hexagonal zinc telluride in P63mc, [0001], [1-100] shear strain component = +2.25% | HSE06 | theoretical smallest valence-to-conduction band gap at the same k-point: 2.245 eV [measured: ZnTe (P63mc): band gap = 2.3 eV (nanostructure, micro-photoluminescence of single nanowires at room temperature)]